DFT results

orthorhombic Ag2GeMgS4 (Pmn21) by DFT-r2SCAN (remark: signs depend on the cell's orientation) => r33 (ionic) -0.90 pm/V, r23 (ionic) 0.97 pm/V, r42 (ionic) 0.48 pm/V, r51 (ionic) 0.95 pm/V, r13 (ionic) 0.16 pm/V
Mn2FeSi (F-43m) by DFT-r2SCAN => volume scaling exponent of the magnetic moment 2.56, K 135 GPa
Fe3InSn5 (P6/mmm) by DFT-r2SCAN => Fe 3d electron count per atom (filled states) 6.8, E_F-referenced center of mass of the occupied Fe 3d partial DOS -2.79 eV, In 5s electron count per atom (filled states) 1.7, E_F-referenced center of mass of the occupied In 5s partial DOS -4.26 eV, In 5p electron count per atom (filled states) 1.2, E_F-referenced center of mass of the occupied In 5p partial DOS -4.06 eV
monoclinic CdLiNaSe4Si (Pc) by DFT-HSE06 => calculated band gap E_g 3.24 eV
tetragonal AsAu2Pd8 (P4/mmm) by DFT-r2SCAN => Drude plasma frequency 3.71 eV, rms band velocity at the Fermi level 3.65 ×10⁵ m/s, resistivity–mean free path product (ρλ) 15.3 ×10⁻¹⁶ Ω m², lowest plasma frequency ω_p 3.34 eV, largest principal plasma frequency 3.88 eV, ρ × λ (best axis) 13.9 ×10⁻¹⁶ Ω m²
cubic CaO4Y2 (Fd-3m) by a hybrid's calculation of manganese's light (HSE06 ΔSCF on r²SCAN+U's structure, scaled to measurement) => luminescence energy of divalent manganese 2.543 eV
tetragonal HK2RbTe (P4/mmm) by PET-OMat-S (machine-learned potential) => bulk modulus K 14 GPa
tetragonal Ga3Ni2Rh (P4/mmm) by DFT-r2SCAN => Ni 3d electron count per atom (filled states) 8.9, E_F-referenced center of mass of the occupied Ni 3d partial DOS -2.20 eV, Rh 4d electron count per atom (filled states) 8.4, E_F-referenced center of mass of the occupied Rh 4d partial DOS -3.15 eV, Ga 4s electron count per atom (filled states) 1.0, E_F-referenced center of mass of the occupied Ga 4s partial DOS -8.02 eV